In the lab, KBr (Fm-3m) shows a band gap of 7.5 eV (rock-salt, approximate). Within HSE, rock-salt KBr (Fm3̄m, No. 225) is found to have a computed band gap E_g of 5.68 eV.
Ba₂CrTiSe₆ (P3̄m1, No. 164) was studied in HSE, where its computed band gap E_g equals 0.00 eV.
LiScPtSi (F-43m) was studied in HSE, where its computed band gap E_g equals 1.56 eV.
Within LDA, Pt₂Cu₂AsPS₄ (Cm, No. 8) is found to have a computed band gap E_g of 0.00 eV.
Within HSE, Rb₃Ce₂PaS₆ (C2/m, No. 12) is found to have a computed band gap E_g of 0.00 eV.
CsAlTe₂(101) (I4/mcm, No. 140) (d_slab = 13.9 Å) was studied in vdW-DF3-opt2, where its computed band gap E_g equals 2.16 eV.
Zr₂TiCu₃ (P4/mmm, No. 123) was studied in HSE, where its computed band gap E_g equals 0.00 eV.
Within HSEsol, C₂Cl₂FNS (P2₁2₁2₁, No. 19) (under biaxial strain of +2.4% in the (001) plane) is found to have a computed band gap E_g of 5.15 eV.
In the lab, BN (3-layer polytype, R3m) at ambient pressure shows an optical gap of 5.95 eV (8 K, micro-photoluminescence). r-BN (R3m) (at 2 GPa) was studied in MN12-SX, where its computed band gap E_g equals 5.31 eV.
IrPt(100) (P4/nmm, No. 129) (d_slab = 6.8 Å) was studied in HSE, where its computed band gap E_g equals 0.00 eV.
ScCo₂Ni₄ (I4/mmm, No. 139) was studied in r²SCAN, where its computed band gap E_g equals 0.00 eV.
As measured, NiS2 (Pa-3) has a band gap of 0.27 eV. Within HSE, NiS2 (R-3m) is found to have a computed band gap E_g of 0.55 eV.